First-principles data

According to r2SCAN+U, the orthorhombic Cs₂KTiF₆(001) surface in Immm (terminated by KTiF₄ over F and, on the other side, terminated by F over 2 Cs) has an average surface energy of 0.42 J m-2 and a directionally averaged mean tensile surface stress f of 0.4 N/m.
According to r2SCAN+U, rhombohedral SrFeSn(PO₄)₃ in R3̄ has a Bader volume averaged over Sr sites of 18.8 Å3, a Bader volume averaged over Fe sites of 7.5 Å3, a Bader volume averaged over Sn sites of 9.5 Å3, a Bader volume averaged over P sites of 2.8 Å3 and a Bader volume averaged over O sites of 16.0 Å3.
At the r2SCAN+U+rVV10 level, monoclinic CaMnBr₄ in C2/m shows a conduction-band mass along the layers of 1.3 m_e, a me* (DOS) of 5.4 m_e, a conduction band effective density of states Nc at 300 K of 3.1e+20 per cm³, a gap to the next-higher conduction band in the same spin channel of 0.30 eV, a hole effective mass mh* of 3.2 m_e and an in-plane hole effective mass of 2.5 m_e.
According to DFT-PBEsol, monoclinic Ag₉Cu in C2/m has a N(E) within ~0.2 eV of EF of 0.249 states/eV per atom.
According to DFT-r2SCAN, tetragonal LaGa₂Sb in P4/mmm has a calculated band gap Eg of 0.00 eV.
According to HSE06+SOC, electron transport in tetragonal Ga₂AlSb₃ in I4̄m2 has a maximum power factor per unit relaxation time (PF/τ) for Seebeck magnitudes ≥ 100 μV/K at 900 K of 84 ×10¹⁰ W/(m K² s).
At the DFT-r2SCAN level, rhombohedral ScHf₂Zr in R3m shows a CIELAB lightness L* of 79, a color coordinate a* of -1, a yellowness (b*) of 4 and a chroma (C*ab) of 4.
At the DFT-PBEsol level, CuNi4Al5 in P4/mmm shows a C33 of 214.3 GPa, a C44 of 126.5 GPa and a ν_VRH of 0.304.
According to DFT-r2SCAN, orthorhombic BaNiSn₃ in Pmn2₁ has a Ni quadrupolar coupling magnitude of 11.3 MHz and a highest pure quadrupole resonance frequency of nickel of 5.82 MHz.
At the HSE06+SOC level, the In₀.₀₆₂₅Ga₀.₉₃₇₅As₀.₁₈₇₅P₀.₈₁₂₅/GaP heterojunction on GaP(001) shows a barrier height for electrons going from the first layer to the second layer of 0.034 eV, a barrier height for holes going from the first layer to the second layer of 0.208 eV, a calculated energy gap of the first layer of 1.976 eV and a calculated energy gap of the second layer of 2.218 eV.
According to MS-PBEl, RhCoRu2Ni2 in Cm (at 4 GPa) has a magnetization M of 0.46 Bohr magnetons per atom.
At the r2SCAN+U level, marokite (CaMn₂O₄) shows a Mn quadrupolar coupling magnitude of 33.2 MHz and a highest pure quadrupole resonance frequency of manganese of 9.25 MHz.
According to DFT-PBEsol, CdGeP₂ chalcopyrite (-1.5% uniaxial strain along [001], other dimensions held) (remark: without LO-TO splitting) has a highest Γ-point phonon frequency of 387 cm⁻¹.
At the DFT-r2SCAN level, monoclinic Mg₈RhZn₂ in C2/m shows a volume-normalized absorption cross section of a small nanosphere in water (400–700 nm) of 12 μm²/μm³ and a volume-normalized absorption cross section of a small nanosphere in water (700–1350 nm) of 3.7 μm²/μm³.
According to r2SCAN+rVV10, monoclinic AuIn₅Te₈ in C2 has a splitting of the top two valence bands of 0.04 eV.
According to r2SCAN with HSE06 band edges, Liᵢ in wurtzite BeTe has a (+1/0) thermodynamic transition level above the valence band edge of 2.84 eV and a donor ionization energy (+1/0) of 0.07 eV.
At the DFT-PBEsol level, tetragonal Sc₂RuIr in P4/mmm shows a C44 of 69.92 GPa, a direction-averaged Drude plasma frequency of 6.196 eV, an intraband plasma frequency ωp (E ∥ ab) of 6.125 eV, a Drude plasma frequency for light polarized along c of 6.336 eV, a product of resistivity and electron mean free path, averaged over directions of 9.803 10⁻¹⁶ Ω m² and a product of resistivity and electron mean free path in the ab plane of 9.721 10⁻¹⁶ Ω m².
At the DFT-HSE06 level, Au_Zn in rhombohedral ZnInGaO₄ in R3m shows a (+2/+1) thermodynamic transition level above the valence band edge of 0.37 eV, a (+2/+1) thermodynamic transition level below the conduction band edge of 2.66 eV, a (+1/0) thermodynamic transition level above the valence band edge of 1.94 eV, a donor ionization energy (+1/0) of 1.09 eV, an acceptor ionization energy (0/-1) of 2.41 eV and a (0/-1) thermodynamic transition level below the conduction band edge of 0.62 eV.
According to DFT-r2SCAN, hexagonal TiCrAlC in P6₃mc has a Vzz(C) of 0.18 ×10²¹ V/m² and an asymmetry parameter of the electric field gradient at C of 0.89.
At the DFT-PBEsol level, trigonal Ba₂SrIn₂ in P3̄m1 shows a formation energy per atom of -0.34 eV per atom.
At the BEEF-vdW level, D024 TiNi₃ shows a volume per atom of 11.9 Å³/atom. In the lab, it shows a volume of 11.67 Å³/atom (diffraction).
According to DFT-r2SCAN, orthorhombic Fe₄ZnAl₅ in Pmmm has an average QTAIM charge of Fe of -1.48 e, an average QTAIM charge of Zn of -0.75 e and an average QTAIM charge of Al of 1.34 e.
At the MACE-MPA-0 (machine-learned potential) level, LaIn2AuO6 in P-1 shows a min. optical phonon freq. at Γ (imag. as negative) of 86.10 cm⁻¹.
According to DFT-r2SCAN, CaLaAg4 in F-43m has a reflection dip wavelength λ_dip of 420 nm and a reflectivity at the dip wavelength of 35 %.
At the DFT-r2SCAN level, cubic Mn₅AuS₈ in F4̄3m shows a Mn 3d orbital occupancy per atom of 5.3, an occupied Mn 3d band center relative to the Fermi level of -3.45 eV, an Au 5d orbital occupancy per atom of 9.4, an occupied Au 5d band center relative to the Fermi level of -4.20 eV, a S 3p orbital occupancy per atom of 4.8 and an occupied S 3p band center relative to the Fermi level of -3.75 eV.
At the r2SCAN+SOC level, p-type conduction in tetragonal Ba₃ZnON₂ in P4/mmm (remark: The undoped crystal's own electrons and holes change the coefficient by 10 μV/K or more up to 10¹⁸ per cm³ at 600 K and up to 10¹⁹ at 900 K, and the second set's often at heavier doping and lower temperature too. Those values, of which some even have their sign reversed, hang on the gap, and on giving electrons and holes the same relaxation time. r2SCAN usually makes a gap too narrow. HSE06 gives these bands a gap of 1.21 eV) shows a Seebeck coefficient (1e+18 cm⁻³ doping, 600 K) of 490 μV K⁻¹, a Seebeck coefficient (1e+19 cm⁻³ doping, 600 K) of 504 μV K⁻¹, a Seebeck coefficient (1e+20 cm⁻³ doping, 600 K) of 318 μV K⁻¹ and a Seebeck coefficient (1e+21 cm⁻³ doping, 600 K) of 161 μV K⁻¹.
At the DFT-HSE06 level, orthorhombic OsSe₂Cl₁₂ in Fdd2 shows a calculated minimum direct band gap of 1.51 eV.
At the DFT-HSE06 level, Cs2MgVCl6 in P-3m1 shows a calculated minimum direct band gap of 4.58 eV.
According to r2SCAN+D3(BJ), orthorhombic CBrN in Pmmn has a volume per atom of 21.8 Å³/atom.
At the DFT-r2SCAN level, monoclinic Sc₄GaTe₂Se in P2/m shows an unscreened intraband plasma energy of 3.11 eV, a lowest bare plasma energy over all polarisations of 2.72 eV, a lowest bulk plasmon energy of 16.63 eV, a solar-weighted absorptance of an optically thick sample of 58 %, a visible transmittance T_vis at a film thickness of 10 nm of 45 % and a width of the energy range where the principal components of Re ε differ in sign of 0.00 eV.
At the DFT-HSE06 level, W_Te in Te₃₃.₃₃O₆₆.₆₇ glass (remark: this method failed its lab check; a learned potential made the glass; the carrier often lies away from the defect) shows a site-to-site spread (1σ) of the (+1/0) transition level above the valence band maximum of 0.43 eV, a site-to-site spread (1σ) of the (0/-1) transition level above the valence band maximum of 0.47 eV, a site-to-site spread (1σ) of the (+2/0) transition level above the valence band maximum of 0.22 eV, a site-to-site spread (1σ) of the (+1/-1) transition level above the valence band maximum of 0.12 eV and a site-to-site spread (1σ) of the (+2/-1) transition level above the valence band maximum of 0.10 eV.
At the DFT-r2SCAN level, Pu3Pd4 in R-3 shows an imaginary dielectric function ε2(633 nm) of 20.